Crystal & Symmetry & System & Functional & Remark & Result & experiment \\
\hline
monoclinic Rh7BiAg8S16 & Cm & - & r2SCANh & - & calculated energy gap including spin-orbit interaction 0.58 eV; theoretical density 5.98 g/cm³; energy relative to the most stable decomposition products 41 meV atom⁻¹ & - \\
Fe2NiGa & F-43m & - & PET-OMat-S (machine-learned potential) & - & atomic volume 11.9 Å³ per atom & Fe2NiGa (Fm-3m): volume 12.07 Å³/atom (diffraction) \\
two-layer pseudowollastonite (monocalcium silicate) & C2/c & Ta_Ca (site 2 of 2), 1 in every 6 substituted & PBEsol & doubtful: two programs disagree under PBEsol & maximum local spin moment 1.272 Bohr magnetons & - \\
VW4Cr5 & P4/mmm & - & r²SCAN & - & zz component of the V electric-field-gradient tensor in its principal axis system -0.79 ×10²¹ V/m²; EFG asymmetry (V) 0.00; magnitude of e²qQ/h at the V site 0.992 MHz; maximum vanadium nuclear quadrupole resonance (NQR) frequency 0.213 MHz & - \\
orthorhombic In5Pd3Sc2 & Cmc21 & - & r²SCAN & - & partial DOS of Sc 3d states at E_F per eV and Sc atom 0.93; partial DOS of Pd 4d states at E_F per eV and Pd atom 0.18; partial DOS of In 5s states at E_F per eV and In atom 0.057; partial DOS of In 5p states at E_F per eV and In atom 0.38 & - \\
Fr2RbScAt6 & Fm-3m & - & r2SCAN+rVV10 & - & atomic volume 52.4 Å³ per atom & - \\
triclinic BiAgP2S6 & P-1 & v_S, 2i, frac. coords. 0.18 0.82 0.08, growth conditions minimizing the defect's E_form & r2SCAN+rVV10 with HSE06 band edges & further charges may be stable & ΔE_f(q = +2) with the Fermi energy at the VBM -0.10 eV; ΔE_f(q = 0) with the Fermi energy at the VBM 0.87 eV; ΔE_f(q = -1) with the Fermi energy at the VBM 2.64 eV; ΔE_f(q = -2) with the Fermi energy at the VBM 4.05 eV & - \\
tetragonal WAl2N4(101) surface & I-42d & - & r²SCAN & may be polar & surface energy γ 2.53 J/m^2 & - \\
PuSe2Br2 & P-1 & - & r2SCAN+rVV10 & - & unsigned on-site spin magnetic moment (Pu, w/ SOC) 4.08 Bohr magnetons & - \\
trigonal Ni2Se3 & P-31c & - & r2SCAN, with independent particles & - & k (film, λ = 365 nm) 2.01; n (film, λ = 365 nm) 1.82 & - \\
rhombohedral ScLa3S6 & R-3 & - & r2SCAN+rVV10 shifted to the HSE06 gap & - & long-wavelength refractive index 2.36; ion-clamped dielectric constant 5.58; n at 589 nm 2.50; long-wavelength refractive-index anisotropy 0.047; refractive-index anisotropy at 589 nm 0.054; reciprocal dispersive power 13 & - \\
two-layer HfTe2 slab & - & - & r2SCAN+rVV10 & this method failed a lab check: work of separation & work of adhesion 0.309 J/m^2 & - \\